Benchmark for fluorite-type CoSi2

Lattice constant a
- calculated, vdW-DF-cx: 5.33 Å
- calculated, AM05: 5.304 Å
- calculated, r2SCAN+D3: 5.29 Å
- calculated, PBE0: 5.293 Å
- calculated, revPBE+D3: 5.272 Å
- calculated, DFT (PBEsol): 5.313 Å
- calculated, hybrid DFT (HSE06): 5.296 Å
- calculated, B3LYP: 5.356 Å
- calculated, DFT-LDA: 5.286 Å
- calculated, DFT (r2SCAN): 5.314 Å
- calculated, OFR2: 5.314 Å
- calculated, DFT (PBE): 5.359 Å
- calculated, r2SCAN0: 5.268 Å
- calculated, PBE+D3: 5.304 Å
- measured: 5.36 Å (fluorite, 298 K)
- measured: 5.367 Å (CaF2 type (C1), X-ray diffraction)

Heat capacity at 300 K
- calculated, DFT (r2SCAN): 64.23 J/(K mol CoSi2)
- calculated, r2SCAN, quasi-harmonic to first order, at constant pressure, with the electrons' part, if any: 64.8 J/(K mol CoSi2)
- calculated, first-order quasi-harmonic phonons in HSE06 (with r2SCAN's k-mesh correction): 64.5 J/(K mol CoSi2)
- calculated, DFT (PBEsol): 64.62 J/(K mol CoSi2)
- calculated, PET-OMAD-S (machine-learned potential): 63.69 J/(K mol CoSi2)
- measured: 15.62 cal/(mol K) (heat capacity, 293 K)
- measured: 65.47 J/(mol K) (heat capacity, 298.15 K)

Cohesive energy
- calculated, r2SCAN+rVV10: 5.29 eV/atom
- calculated, DFT (PBE): 5.18 eV/atom
- calculated, the RPA on formation and cohesion (on PBEsol's orbitals): 4.67 eV/atom
- calculated, DFT (r2SCAN): 5.09 eV/atom
- calculated, RPA, on the r2SCAN structure: 4.7 eV/atom
- calculated, the RPA on formation and cohesion (on r2SCAN's orbitals): 4.7 eV/atom
- measured: 341.1 kcal/mol, or 4.931 eV per atom (latent heat of sublimation)

Formation energy
- calculated, MACE-MPA-0 (a learned potential that was trained on PBE), at its own relaxed structure and not DFT's: -0.488 eV/atom
- calculated, DFT-LDA: -0.612 eV/atom
- calculated, DFT (PBEsol): -0.581 eV/atom
- calculated, revPBE: -0.431 eV/atom
- calculated, RPBE: -0.416 eV/atom
- calculated, SevenNet-0 (machine-learned potential): -0.478 eV/atom
- calculated, HSEsol: -0.379 eV/atom
- calculated, r2SCAN-L: -0.34 eV/atom
- calculated, MS2: -0.229 eV/atom
- calculated, PBE+D3: -0.567 eV/atom
- calculated, hybrid DFT (HSE06): -0.324 eV/atom
- calculated, DFT (PBE): -0.466 eV/atom
- calculated, DFT (r2SCAN): -0.401 eV/atom
- calculated, PBE0: -0.269 eV/atom
- measured: -24.6 kcal/mol, or -0.356 eV/atom (formation enthalpy, 298 K)
- measured: -102.93 kJ/mol, or -0.35559 eV/atom (formation enthalpy)
- measured: -103 kJ/mol, or -0.357 eV/atom (formation enthalpy)
- measured: -98.7 kJ/mol, or -0.341 eV/atom (formation enthalpy, powder, 298 K, Knudsen effusion mass spectrometry)

Thermal expansion at 300 K
- calculated, first-order quasi-harmonic phonons in HSE06 (with r2SCAN's k-mesh correction): 8 10⁻⁶/K
- calculated, DFT (PBEsol): 8.073 10⁻⁶/K
- calculated, r2SCAN, quasi-harmonic to first order: 8.2 10⁻⁶/K
- calculated, PET-OMAD-S (machine-learned potential): 6.425 10⁻⁶/K
- calculated, DFT (r2SCAN): 7.84 10⁻⁶/K
- calculated, fully quasi-harmonic phonons in HSE06 (with r2SCAN's k-mesh correction): 8.3 10⁻⁶/K
- measured: 10.14 10⁻⁶/K
- measured: 10.3 10⁻⁶/K (300 K, powder X-ray diffraction)
- measured: 10.1 10⁻⁶/K (CaF2 type)
- measured: 10 10⁻⁶/K

C44
- calculated, SCAN: 81.14 GPa
- calculated, DFT-LDA: 96.89 GPa
- calculated, PET-MAD-S 1.6 (machine-learned potential): 81.97 GPa
- calculated, DFT (PBE): 85.53 GPa
- calculated, DFT (PBEsol): 93.59 GPa
- calculated, revPBE: 81.53 GPa
- calculated, GFN1-xTB (tight binding): 52.49 GPa
- calculated, vdW-DF-cx: 87.67 GPa
- calculated, SevenNet-0 (machine-learned potential): 20.49 GPa
- calculated, DFT (r2SCAN): 101.5 GPa
- calculated, optB88-vdW: 78.56 GPa
- calculated, PET-OMAD-S (machine-learned potential): 101.8 GPa
- calculated, MACE-MPA-0 (machine-learned potential): 117.6 GPa
- calculated, WC: 92.21 GPa
- measured: 84 GPa (single crystal, 298 K, ultrasonic)